First-principles data

Compound, Symmetry, System, Theory, Result, experimental value
L10 VPt, -, -, PET-OMAD-S (machine-learned potential), S_298.15 62.44 J/(mol K), -
La2Co3Sn5, Ibam, -, DFT-r2SCAN, energy above hull (E_hull) 79 meV atom⁻¹; E_coh 4.20 eV per atom; density of states at the Fermi level 0.54 per eV per atom; γ_band 12.8 mJ/(mol K²); crystallographic density Dx 7.92 g cm⁻³; SOC-corrected formation energy -0.370 eV per atom, -
Mn3N, P6322, -, "r2SCAN, harmonic", "vib. entropy (298 K, r2SCAN) 100.0 J/(mol K); r2SCAN wavenumber of the highest optical mode at Γ excluding the non-analytical term 555 1/cm; phonon ω_min (r2SCAN, negative if imaginary, else 0) 0 1/cm; frequency of the lowest-lying optic mode at the Brillouin-zone centre (r²SCAN, imaginary taken as negative) 127 1/cm; mean vibrational frequency from the r²SCAN functional 258 1/cm; phonon zero-point energy computed with the r2SCAN functional 48.0 meV atom⁻¹", -
LaCo2PN, Cmcm, -, DFT-r2SCAN, energy above hull (E_hull) 157 meV atom⁻¹; E_coh 5.17 eV per atom; density of states at the Fermi level 0.59 per eV per atom; γ_band 6.95 mJ/(mol K²); crystallographic density Dx 7.29 g cm⁻³, -
TiAlCu3, R-3m, R-3m atomic arrangement with 57% mixed pairs, PBEsol+DMFT, electronic heat capacity coefficient 11.235 mJ/(mol K²), -
vanadium dioxyfluoride (VO2F), Cc, -, DFT-r2SCAN, vibrational entropy S_vib at T = 50 K 4.0 J/(mol K); vibrational entropy S_vib at T = 100 K 16.8 J/(mol K); vibrational entropy S_vib at T = 200 K 47.6 J/(mol K); vibrational entropy S_vib at T = 298 K 74.4 J/(mol K); vibrational entropy S_vib at T = 600 K 132.4 J/(mol K); vibrational entropy S_vib at T = 1000 K 180.4 J/(mol K), -
Ru2CuAl, Pmmm, constrained to the Pt2CuAl lattice, PBEsol+DMFT, electronic heat capacity coefficient 19.128 mJ/(mol K²), -
CoMn3N4, Pm-3m, -, "r2SCAN, harmonic", "upper-to-lower edge frequency ratio of the lowest phonon band gap (r2SCAN, 1 if no gap) 1; phonon zero-point energy computed with the r2SCAN functional 59.2 meV atom⁻¹; vib. entropy (298 K, r2SCAN) 149.6 J/(mol K); harmonic ρc_v(298 K) from r2SCAN 3.84 MJ/(m³·K)", -
Y2Ni2Cu, C2/c, -, DFT-r2SCAN, energy above hull (E_hull) 17 meV atom⁻¹; E_coh 4.61 eV per atom; density of states at the Fermi level 0.69 per eV per atom; γ_band 8.15 mJ/(mol K²); crystallographic density Dx 6.70 g cm⁻³, -
Pd2CoNiSb8, P-1, (001)-plane biaxial strain: -0.75%, PBEsol+DMFT, electronic heat capacity coefficient 13.25 mJ/(mol K²), -
α-manganese arsenide (MnAs), P63/mmc, -, "r2SCAN, harmonic, at constant volume", isochoric heat capacity at 298 K from r2SCAN harmonic lattice dynamics 47.2 J/(mol K), "heat capacity = 66.2 J/(mol K) (301 K, ferromagnetic state, below the transition)"
YNiZn11, C2/m, -, DFT-r2SCAN, energy above hull (E_hull) 21 meV atom⁻¹; E_coh 2.17 eV per atom; density of states at the Fermi level 0.37 per eV per atom; γ_band 11.3 mJ/(mol K²); crystallographic density Dx 7.52 g cm⁻³, -
Sc2GeS5, Imm2, -, "a learned potential, harmonic, on a structure that the potential relaxed and DFT didn't", edge ratio ν_high/ν_low of the lowest-lying vibrational band gap predicted by an ML potential (1 for a gapless spectrum) 1; zero-point energy from a machine-learned potential 44.5 meV atom⁻¹; vibrational entropy at 298 K from a machine-learning potential 208.0 J/(mol K), -
Zr9Co2P4, P4/mbm, -, DFT-r2SCAN, energy above hull (E_hull) 3 meV atom⁻¹; E_coh 5.97 eV per atom; density of states at the Fermi level 0.58 per eV per atom; γ_band 20.6 mJ/(mol K²); crystallographic density Dx 6.57 g cm⁻³, -
La3Ni2Si2, Immm, -, DFT-r2SCAN, energy above hull (E_hull) 48 meV atom⁻¹; E_coh 4.98 eV per atom; density of states at the Fermi level 0.79 per eV per atom; γ_band 13.02 mJ/(mol K²); crystallographic density Dx 6.06 g cm⁻³, -
monoclinic hafnia (HfO2), -, under 4 GPa, DFT-r2SCAN, lowest zone-center optical phonon frequency (negative if imaginary) 135.2 1/cm; direction-averaged CLTE at 300 K 5.155 ×10⁻⁶ K⁻¹; thermodynamic Grüneisen parameter γth at 300 K 1.016; constant-pressure heat capacity at 300 K 55.62 J/(mol K); S_298.15 52.86 J/(mol K), "HfO2 (P21/c) at ambient pressure: heat capacity = 60.3 J/(mol K) (298.15 K, evaluated compilation); HfO2 (monoclinic, P21/c) at ambient pressure: linear thermal expansion coefficient = 6.45 10⁻⁶/K (298 to 1973 K), standard entropy = 59.4 J/(mol K) (298 K)"